Compound & Space group & Case & Functional & Remark & Result \\
\hline
ScHf4Fe5 & P4/mmm & - & r²SCAN & - & R(450 nm) 50 %; R(550 nm) 49 %; R(633 nm) 52 %; R(650 nm) 53 % \\
Cs2OsP2 & Ibam & - & r2SCAN+rVV10 & - & cell volume per atom 32.0 Å3/atom \\
V₂CaO₆ & C2/m, #12 & La replacing Ca & HSE06 & - & (1+/0) thermodynamic transition level above the valence band edge 3.66 eV; (1+/0) thermodynamic transition level below the conduction band edge 0.85 eV \\
Ga2SiO3 & P-1 & - & r²SCAN & - & mass density 4.08 g/cc; formation energy ΔEcp relative to the most competing phases 74 meV atom⁻¹; cohesive energy per atom 5.17 eV/atom; DOS at EF 0.06 per eV per atom \\
Ba2MgBi2 & Cmc21 & V on Mg's site, in the growth that favours it most & r2SCAN+rVV10 with HSE06 band edges & - & defect formation energy at the valence band maximum (q = +3) 1.70 eV; defect formation energy at the valence band maximum (q = +2) 1.08 eV; defect formation energy at the valence band maximum (q = +1) 0.86 eV; defect formation energy at the valence band maximum (q = 0) 1.05 eV; defect formation energy at the valence band maximum (q = -1) 1.99 eV; defect formation energy at the valence band maximum (q = -2) 3.42 eV \\
amorphous C₈₅H₁₅ (mass density 2.180 g cm⁻³) & - & - & r2SCAN+rVV10 & a learned potential made the glass & harmonic cV at 500 K 1.37 J g⁻¹ K⁻¹; harmonic cV at 600 K 1.56 J g⁻¹ K⁻¹ \\
CoVSi₂ & P4/nmm, #129 & - & PET-OMat-S (machine-learned potential) & - & bulk modulus K 168 GPa \\
MoTlOI₄ & C2, #5 & - & r2SCAN+U+rVV10 & - & size of the spin moment per molybdenum atom with spin-orbit interaction included 0.49 Bohr magnetons \\
SnSrKCl₅ & C2/c, #15 & - & r2SCAN+rVV10 & - & E_form -2.05 eV/atom \\
Ir₄Cr₃W & I4/mmm, #139 & - & r²SCAN & - & d ln M/d ln V 1.85; K 238 GPa \\
Co₄NbSc₃ & P4/mmm, #123 & - & PBEsol & - & cell volume per atom 14.5 Å3/atom \\
Sr3Pd6PtB2 & R-3m & - & r²SCAN & - & cell volume per atom 17.5 Å3/atom \\
AlYF₆ & Fm3̄m, #225 & - & r²SCAN & - & E_form -4.13 eV/atom \\
amorphous Si₀.₆₄Ca₀.₃₆O₀.₅₃₄N₀.₇₃₇ & - & - & r2SCAN+rVV10 & a learned potential made the glass & ρ 2.909 g/cc; Young's modulus E 124 GPa; average coordination number of the cations 4.77; mean bond length 2.060 Å; formation energy relative to the pure elements -2.03 eV/atom \\
PaNa₅S₅ & C2/m, #12 & for T = 300 K & r²SCAN & - & a-axis lattice thermal conductivity 2.9 W m⁻¹ K⁻¹; κL,b 4.5 W m⁻¹ K⁻¹; c-axis lattice thermal conductivity 2.2 W m⁻¹ K⁻¹ \\
SnS₂ & Fd3̄m, #227 & - & r²SCAN & - & highest polar longitudinal optical phonon frequency 336 cm⁻¹ \\
ScAgCaF₆ & P4₂nm, #102 & - & r²SCAN & - & position of the strongest Raman peak 515 cm⁻¹; % of total integrated Raman intensity in the dominant peak 26; Raman scattering efficiency S of the strongest mode 13 ×10⁻⁹ per cm per sr; total Raman scattering efficiency 52 ×10⁻⁹ per cm per sr; ⟨ε∞⟩ 2.31 \\
rock-salt GeSe & - & - & r²SCAN & - & N_4s(EF) of Ge in states/(eV·Ge atom) 0.001; N_4p(EF) of Ge in states/(eV·Ge atom) 0.003; N_4p(EF) of Se in states/(eV·Se atom) 0.001 \\
HfO₂ with a largely disordered IrTi overlayer, with 2 O/nm² at the interface & - & - & r²SCAN & a learned potential made the glass & workfunction of the detached gate metal 4.186 eV; work of separation with slabs frozen at the interface geometry 4.614 J/m^2 \\
HgAsP & C2221 & - & HSE06 & - & computed min. direct gap 0.87 eV \\
Ni₂Cu₃ & P3̄m1, #164 & - & PBEsol & - & near-Fermi-level density of states (DOS, window half-width ≈ 0.2 eV) 1.164 states/eV per atom \\
Al₅AgCo₄ & P4/mmm, #123 & - & r²SCAN & - & G 97.0 GPa; elastic modulus 241 GPa; transverse contraction ratio 0.24; mass density 6.43 g/cc; K 155 GPa; universal anisotropy 0.35 \\
CaSr₂TeO₆ & P2₁/c, #14 & - & a hybrid's calculation of manganese's light (HSE06 ΔSCF on r2SCAN+U's structure, scaled to measurement) & - & Mn²⁺ emission energy 2.283 eV \\
Cu3Au-type Ni₃Mn & - & - & PET-OMat-S (machine-learned potential) & without LO-TO splitting & maximum zone-center phonon frequency (no LO-TO splitting) 287 cm⁻¹ \\